CdI2-type TiTe$_{2}$, +4.5% shear strain between [1-100] and [11-20] / HISS / calculated VBM–CBM gap 0.0 eV; vs experiment: unstrained TiTe2 (P-3m1): band gap = 0 eV (metallic, no gap)
Y2WO6 [P212121], (010) surface, ending in half a plane of Y over 4 O, 3 O, YO, Y, 3 O, W2O, W2O, 3 O, Y, YO, 3 O, 4 O, 4 Y and 4 O, from the bulk band edges / r²SCAN / valence band maximum below the vacuum level 6.0 eV
F1 Se2 Sr1 Y1 [P4/nmm] / r²SCAN / effective mass of electrons 0.39 m_e
Tm2(C2O4)3·6H2O [P-1] / HSE06 (remark: 4f levels left out) / calculated VBM–CBM gap 5.2 eV
Sr2GeO2S2 [C2/m] / PBEsol+D3 / elastic Debye temperature θ$_{D}$ 372.2 K
Rb2ScPuSe4 [P2/m] / r²SCAN+rVV10 / E$_{VBM}$ − E$_{VBM}$(opposite spin) 1.24 eV / opposite-spin conduction band edge above the CBM 0.42 eV
Al1 Cu2 Ga1 S2 Se2 [C2], Si substituting for Ga (Si$_{\mathrm{Ga}}$) / r²SCAN with HSE06 band edges (remark: further charges may be stable) / full width at half maximum of the emission band at room temperature for hole capture at charge -1 0.46 eV
Cl5 In1 U1 [C2/c] / r²SCAN+U / calculated VBM–CBM gap 1.8 eV
Pm-3m HoMg(100) on P21/m ZrTe3(001) / r²SCAN+rVV10 / ideal work of separation (W$_{sep}$) 2.57 J/m² / shortest interatomic distance across the interface 2.86 Å / contact potential difference -1.90 eV
Al1 Pd3 [I4/mcm] / r²SCAN / Pd 4d PDOS per atom integrated over occupied states 9.3 / band center ε_4d − E$_{F}$ of occupied Pd states -2.84 eV / Al 3p PDOS per atom integrated over occupied states 1.9 / band center ε_3p − E$_{F}$ of occupied Al states -3.86 eV
Cu3GaS4 [P2221] / r²SCAN, from the optical spectrum / Drude plasma energy ħω_p 2.69 eV
Co3 Pt3 Zr2 [Pmmm] / r²SCAN / ΔE$_{f}$ -0.6 eV/atom
Mo3 S2 Se2 Te2 [P3m1], free carriers (electrons) / HSE06 + SOC / Seebeck coefficient S at T = 900 K and doping concentration 1e+18 cm⁻³ 5 μV/K / Seebeck coefficient S at T = 900 K and doping concentration 1e+19 cm⁻³ 4 μV/K / Seebeck coefficient S at T = 900 K and doping concentration 1e+20 cm⁻³ -2 μV/K / Seebeck coefficient S at T = 900 K and doping concentration 1e+21 cm⁻³ -25 μV/K
Bi3 O6 Y1 [R$\bar{3}$] / r²SCAN / elastic modulus c$_{15}$ -4.5 GPa
Ce1 Mg1 Tl1 [P$\bar{6}$2m] / r²SCAN / ε$_{2}$ at 3 eV excluding the intraband (Drude) term 11 / ε$_{2}$ at 5 eV excluding the intraband (Drude) term 6.4
B1 Eu1 Ni4 [P6/mmm] / r²SCAN / N(E$_{F}$) 0.97 per eV per atom